Computed values

formula & symmetry & case & theory & result & experiment \\
\hline
Sc3Ag2Zn4 & C2/m & - & r²SCAN & permittivity at 633 nm (ε1) -6.8; permittivity at 633 nm (ε2) 12 & - \\
monoclinic UI3Cl & C2/m & - & r2SCAN+rVV10 & hole mass within layers 11 m_e; hole density of states mass 4.8 m_e; effective density of valence states at 300 K 2.6e+20 per cm³; distance to the next valence band of its spin 0.00 eV; distance to the valence top of the other spin 0.28 eV & - \\
tetradymite-type Sb2SeTe2 & - & - & GW (G₀W₀@HSE06) & calculated smallest direct gap 0.379 eV & band gap 0.34 eV (296 K, optical transmission) \\
tetragonal PdAg8 & I4/mmm & (100) surface plane, 8.6 Å thick & HSE & calculated band gap 0.00 eV & - \\